Measured properties

Measurements on ReO3 (cubic, Pm-3m, 4 atoms per cell) yield a volume of the conventional unit cell of 53 Å³. Measurements on ZrSi (Pnma, 8 atoms per cell, powder, Debye-Scherrer XRD) yield a volume of the conventional unit cell of 140 Å³. By experiment, one obtains for Br (Cmce, 8 atoms per cell, 170 K, diffraction) a volume of the conventional unit cell of 264 Å³.